compound & symmetry & case & functional & highest principal lattice thermal conductivity at 300 K from the Peierls–Boltzmann equation with the HSE06 hybrid functional [W/m·K] & average isotopically pure lattice thermal conductivity at 300 K (BTE, HSE06) [W/m·K] & τ$_{4ph}$⁻¹/τ$_{tot}$⁻¹ for heat-carrying phonons at T = 300 K (HSE06, Boltzmann equation) [%] & phonon mean free path at which the normalized cumulative κ$_L$ reaches 0.5 (BTE with HSE06, T = 300 K) [nm] & a-axis lattice thermal conductivity at 300 K (BTE, HSE06) [W/m·K] & κ$_{ph}$,b (300 K, HSE06 BTE) [W/m·K] & experiment \\
\hline
BaGaBO$_3$F$_2$ & P6$_3$/m & temperature: 300 & DFT-HSE06 & 1.66 & 1.62 & 16.0 & 9.1 & 1.66 & 1.66 & - \\
LiIO3 & P63 & temperature: 300 & DFT-HSE06 & 1.81 & 1.77 & 14.9 & 4.3 & 1.75 & 1.75 & thermal conductivity 1.27 W/(m K) (in the basal plane, 298 K) \\
CuK$_3$O$_3$ & P-1 & temperature: 300 & DFT-HSE06 & 2.07 & 1.52 & 18.7 & 7.9 & 1.58 & 1.42 & - \\
LaMoO4 & P21/c & temperature: 300, grain: 20 & DFT-HSE06 & 2.42 & 2.08 & 9.2 & 6.1 & 1.92 & 1.89 & - \\
Cd4Se3S & R3m & temperature: 300 & DFT-HSE06 & 8.26 & 8.34 & 33.9 & 226.0 & 8.14 & 8.14 & - \\
dolomite-type SrMgC$_2$O$_6$ & - & temperature: 300 & DFT-HSE06 & 3.21 & 2.97 & 24.8 & 11.8 & 3.21 & 3.21 & - \\